Calculations on C1 N4 Nb1 Zr4 (space group R3m, No. 160) with r2SCAN yield an average volume per atom of 12.0 A^3/atom.
With PBEsol+D3, we obtain for In1 Lu1 Sr2 Te4 (space group P2/m, No. 10) a B_0 of 42 GPa.
With r²SCAN with HSE06 band edges, we obtain for a substitutional N impurity at the O site (N_O) in Ba1 Na1 O9 P3 (space group P2_12_12_1, No. 19) (site 4a at 0.08 0.4 0.78, in the growth that favours it most) a formation energy (charge 0, Fermi level at VBM) of 2.15 eV and a formation energy (charge -1, Fermi level at VBM) of 4.66 eV.
With r²SCAN+rVV10, we obtain for Cl2 Cs1 I1 (space group R-3m, No. 166) a G-modulus of 8.7 GPa, a tensile modulus of 22.0 GPa, a Poisson's coefficient ν of 0.27, a density ρ of 4.01 g/cm³, a bulk modulus (K) of 15.7 GPa and a universal anisotropy index A^U of 0.83. In the lab, Cl2 Cs1 I1 (R-3m) shows a density of 3.86 g/cm³.
With r2SCAN, we obtain for Cu1 La1 Ni3 Zn1 (space group P2/m, No. 10) a G-modulus of 52.5 GPa, a tensile modulus of 138 GPa, a Poisson's coefficient ν of 0.32, a density ρ of 8.31 g/cm³, a bulk modulus (K) of 124 GPa and a universal anisotropy index A^U of 0.41.
Calculations on a (010)-oriented In3 Se2 surface (space group Fdd2, No. 43) (terminated by a half-occupied layer of In, with Se beneath) with r²SCAN+rVV10 yield a tensile surface stress τ averaged over in-plane directions of 0.2 N/m.
Calculations on Fe4 Mo1 Ti1 (space group F-43m, No. 216) with r2SCAN yield a G-modulus of 96.6 GPa, a tensile modulus of 242 GPa, a Poisson's coefficient ν of 0.25, a density ρ of 7.75 g/cm³, a bulk modulus (K) of 163 GPa and a universal anisotropy index A^U of 0.06.
With r2SCAN, we obtain for Fe1 In3 Y2 (space group P6_3/mmc, No. 194) an In 5p orbital occupancy per atom of 2.4 and an In 5p-band center vs. E_F (occupied states) of -2.91 eV.
With r²SCAN+rVV10, we obtain for Ag2 In2 Se6 Si1 (space group Cc, No. 9) an elastic modulus c44 of 16.9 GPa, an elastic modulus c55 of 18.1 GPa, an elastic modulus c66 of 17.2 GPa, an elastic modulus c15 of -1.7 GPa, an elastic modulus c25 of 0.0 GPa and an elastic modulus c35 of -1.7 GPa.
Calculations on Ba2 Rh1 Sn1 (space group R3m, No. 160) with r²SCAN+rVV10 yield an average volume per atom of 40.7 A^3/atom.
Calculations on Hg5 S1 Se3 Te1 (space group Imm2, No. 44) with Stillinger-Weber (force field) (remark: without LO-TO splitting) yield a highest phonon wavenumber at q = 0 (without LO–TO splitting) of 333 cm-1.
With an estimate of Ce³⁺'s light (PBEsol ΔSCF and a learned potential's force constants, scaled to measurement), we obtain for Ca1 Na1 O4 P1 (space group Pnma, No. 62) a predicted energy of the 5d–4f luminescence of Ce³⁺ of 3.42 eV.